Computed values

Cd5OS4 [P-4m2]; HSE06 hybrid DFT; calculated band gap 1.16 eV
Ti<sub>6</sub>Ga<sub>2</sub>C [P4/mmm]; PBEsol+DMFT; calculated band gap 0.00 eV
BaY2Te4 [Cmcm]; r2SCAN+rVV10; calculated band gap 0.75 eV
NaAuO<sub>2</sub> [Cmcm]; r2SCAN meta-GGA; calculated band gap 1.48 eV
Mg<sub>3</sub>CdO<sub>4</sub> [Pmmm]; DFT-LDA; calculated band gap 1.96 eV
Ba<sub>6</sub>Al<sub>4</sub>(B<sub>6</sub>O<sub>13</sub>)(B<sub>6</sub>O<sub>14</sub>)(BO<sub>3</sub>)<sub>2</sub> [P-1]; HSE06+D3; calculated band gap 6.40 eV
MgMnUO<sub>6</sub> [P4<sub>2</sub>nm]; HSE06 hybrid DFT; calculated band gap 2.71 eV
Cd<sub>2</sub>ZnSe<sub>3</sub> [I-4m2], external pressure of 3 GPa; DFT (PBEsol); calculated band gap 0.73 eV; vs experiment: Cd2ZnSe3 (alloy, P63mc) at ambient pressure: band gap 1.99 eV (295 K, photoluminescence)
Ca(PF<sub>6</sub>)<sub>2</sub> [P-4m2]; HSE06 hybrid DFT; calculated band gap 10.34 eV
Ca2ZnAs2 [Ibam]; HSE06 hybrid DFT; calculated band gap 0.92 eV
tetragonal LiYO<sub>2</sub>; HSEsol+SOC; calculated band gap 5.88 eV
GaBP<sub>2</sub> [P3m1], +1.6% equibiaxial strain in (11-20); DFT-LDA; calculated band gap 0.00 eV
CaZrS<sub>3</sub> [Pnma]; HSE06 hybrid DFT; calculated band gap 2.06 eV
Sc2MgS [R-3m]; r2SCAN meta-GGA; calculated band gap 0.00 eV
NaHgSe [C2/m], uniaxially strained by +1% along [001]; B3PW91; calculated band gap 2.33 eV
Tb<sub>2</sub>RhAl<sub>3</sub> [R-3m]; r2SCAN meta-GGA (remark: 4f levels left out); calculated band gap 0.00 eV